Computed values

compound & symmetry & case & method & remark & result & expt. \\
\hline
TiVRhGa & F$\bar{4}$3m & - & r2SCAN & - & calculated minimum direct band gap 0.52 eV & - \\
YFeOs & Imma & - & r2SCAN with spin-orbit coupling in second variation & - & μ$_{orb}$ of the most magnetic atom (r2SCAN) 0.098 μB & - \\
Sr$_{0.5}$Ca$_{0.5}$Hf$_{0.5}$Sn$_{0.5}$O$_3$/SrZrO$_3$, (001) orientation, at the in-plane lattice constant of SrZrO$_3$ & - & - & a dielectric-dependent hybrid with spin–orbit coupling & - & valence band lineup (Sr$_{0.5}$Ca$_{0.5}$Hf$_{0.5}$Sn$_{0.5}$O$_3$ measured from SrZrO$_3$) -0.141 eV; calculated E$_g$(Sr$_{0.5}$Ca$_{0.5}$Hf$_{0.5}$Sn$_{0.5}$O$_3$) 6.42 eV; calculated E$_g$(SrZrO$_3$) 5.93 eV & - \\
CuAlTeSe & Cc & Fe on the Cu site & r2SCAN with HSE06 band edges & - & (+/0) charge transition level above the VBM 0.92 eV; (+/0) charge transition level below the CBM 1.24 eV & - \\
ordered In$_{0.5}$Al$_{0.5}$Se (001) & C2/c & thickness t = 9.8 Å & HISS & - & calculated energy band gap 2.00 eV & - \\
Rb$_4$CdV$_5$O$_{15}$Cl & P4 & - & r2SCAN & - & energy above the convex hull 0.0 meV atom⁻¹; E$_{coh}$ 5.20 eV per atom; mass density 3.51 g/cc & - \\
FrTaB$_2$O$_6$ & Pmn2$_1$ & - & r2SCAN & - & m$_e$* (DOS) 0.82 mₑ; effective density of states in the conduction band at 300 K 1.9e+19 cm⁻³; energy of the next conduction band above the lowest one 0.27 eV; hole eff. mass 2.6 mₑ; m$_h$* (DOS) 4.9 mₑ; N$_v$ at 300 K 2.7e+20 cm⁻³ & - \\
La$_5$CoAu$_2$ & Pbam & - & r2SCAN & - & density of states at the Fermi level with spin-orbit coupling 1.05 per eV per atom & - \\
stannite copper zinc silicon selenide & - & - & PBEsol & - & lowest q = 0 optical phonon frequency ν$_{opt}$ (minus sign if imaginary) 60.22 cm⁻¹ & - \\
Sr$_2$Zn$_2$O$_2$TeSe & P3m1 & - & r2SCAN & - & one-dimensional r.m.s. amplitude of vibration of strontium atoms at 0 K 0.043 Å; one-dimensional r.m.s. amplitude of vibration of zinc atoms at 0 K 0.047 Å; one-dimensional r.m.s. amplitude of vibration of oxygen atoms at 0 K 0.060 Å; one-dimensional r.m.s. amplitude of vibration of tellurium atoms at 0 K 0.039 Å; one-dimensional r.m.s. amplitude of vibration of selenium atoms at 0 K 0.043 Å & - \\
dichlorobis(hydrazine)manganese(II) (MnN$_4$H$_8$Cl$_2$) & C2/m & - & r2SCAN+rVV10 & - & average spin moment per Mn atom including induced moments 5 μB & - \\
BaCaAlAu$_2$ & I$\bar{4}$m2 & - & PBEsol & - & calculated energy band gap 0.00 eV & - \\
YCuNiGe2 & I-4m2 & - & OFR2 & doubtful: it includes the strain energy of another functional's geometry & formation energy -0.63 eV per atom & - \\
CoNi$_3$P$_2$ & Ibam & - & r2SCAN & - & reflectivity for light of wavelength 450 nm 50 %; reflectivity for light of wavelength 550 nm 48 %; reflectivity for light of wavelength 633 nm 51 %; reflectivity for light of wavelength 650 nm 52 % & - \\
Zn$_2$AlNO$_2$ & Cmc2$_1$ & - & SevenNet-l3i5 (machine-learned potential) & - & isotropic shear modulus μ (Hill approximation) 57.81 GPa; aggregate Young's modulus Y (VRH) 152.6 GPa; Poisson's ratio ν$_H$ in the Hill approximation 0.320; v$_L$ (polycrystal) 6.753 km s⁻¹; transverse elastic wave velocity in the polycrystal 3.474 km s⁻¹; θ$_D$^el 509.2 K & - \\
monoclinic Cu2GeS3 & Cc & - & r2SCAN+D3 & - & shear modulus (isotropic average) 37.3 GPa; polycrystalline Young's modulus E 97.8 GPa; isotropic Poisson's ratio 0.311; stiffness matrix element C11 150 GPa; stiffness matrix element C12 60.6 GPa; stiffness matrix element C13 51.5 GPa & - \\
C$_{11}$H$_{11}$N$_5$O$_7$ & Cc & - & r2SCAN+rVV10 & - & formation energy -0.18 eV per atom & - \\
LiHoS$_2$ & R$\bar{3}$m & hole-type charge carriers & HSE06 & - & S (900 K, doping 1e+18 cm⁻³) 714 μV K⁻¹; S (900 K, doping 1e+19 cm⁻³) 516 μV K⁻¹; S (900 K, doping 1e+20 cm⁻³) 320 μV K⁻¹; S (900 K, doping 1e+21 cm⁻³) 151 μV K⁻¹ & - \\
Ca3Sn4 & Immm & - & r2SCAN & - & PDOS(E$_F$) of calcium 3d orbitals per eV per atom of Ca 0.30; PDOS(E$_F$) of tin 5s orbitals per eV per atom of Sn 0.063; PDOS(E$_F$) of tin 5p orbitals per eV per atom of Sn 0.34 & - \\
Ag$_2$IrBr$_6$ & Fm$\bar{3}$m & - & PET-OMat-S (machine-learned potential) & without LO-TO splitting & maximum zone-center phonon frequency (no LO-TO splitting) 236 cm⁻¹ & - \\
YWN$_2$ & Pnma & - & r2SCAN & - & C11 511 GPa; C12 109 GPa; C13 106 GPa; C22 458 GPa; C23 138 GPa; C33 508 GPa & - \\
Sc$_5$NS$_4$ & I4/mmm & - & r2SCAN & - & volume per atom 16.6 Å³/atom & - \\
Li$_2$B$_3$O$_2$N$_2$F & Cmc2$_1$ & - & r2SCAN & - & formation energy -2.12 eV per atom & - \\
AgSnSeF & P4/nmm & - & r2SCAN & - & avg. Bader charge (Ag) 0.26 e; avg. Bader charge (Sn) 1.36 e; avg. Bader charge (Se) -0.80 e; avg. Bader charge (F) -0.83 e & - \\
rock-salt strontium monotelluride & Fm$\bar{3}$m & Sb on the Te site & HSE06 & - & (+/0) charge transition level above the VBM 0.21 eV; (+/0) charge transition level below the CBM 2.24 eV; (0/-) charge transition level above the VBM 0.88 eV; (0/-) charge transition level below the CBM 1.56 eV & - \\
K2MnGeF6 & R-3 & -2% biaxial strain in the (0001) plane & PET-OMat-S (machine-learned potential) & - & volume per atom 16.0 Å³/atom & - \\
CoRh2O4 & Fd-3m & - & r2SCAN+U & - & dE_g/dP 4.4 meV/GPa; calculated V(dE_g/dV) -0.88 eV; calculated direct-gap volume deformation potential a$_V$ -1.03 eV; logarithmic volume derivative of the magnetic moment 0.11; bulk modulus −V(∂P/∂V) 201 GPa & - \\
caesium (Cs) & Im$\bar{3}$m & - & vdW-DF3-opt2 & from a calculation that gave no moduli & stiffness matrix element C44 1.4 GPa; stiffness matrix element C66 1.4 GPa & C44 1.48 GPa (bcc, single crystal, 78 K) \\
orthorhombic perovskite terbium scandate & - & structure relaxed at the r²SCAN level & r2SCAN0 & 4f levels left out & calculated minimum direct band gap 7.50 eV & TbScO3 (Pnma): band gap 5.61 eV (film, ellipsometry) \\
GeSb2Te4 & R3m & - & r2SCAN+rVV10 & - & energy above the convex hull 15 meV atom⁻¹; E$_{coh}$ 2.91 eV per atom; mass density 6.30 g/cc; formation enthalpy with spin-orbit coupling -0.090 eV per atom & GeSb2Te4 (layered tetradymite-like, R-3m): formation enthalpy -79.14 kJ/mol (298 K, silver-saturated, extrapolated from 455-505 K, EMF of galvanic cells); GeSb2Te4 (stable, layered, R-3m): density 6.467 g/cm³ (calculated from lattice parameters) \\
FeAlO2Cl2 & Pmm2 & - & r2SCAN+U+rVV10 & - & effective hole mass parallel to a 0.48 mₑ; hole mass parallel to the c-axis 16 mₑ & - \\
Sm$_2$Co$_3$Ga$_9$ & Cmcm & - & r2SCAN & 4f moments left out & magnetization M 0.00 μ_B/atom & - \\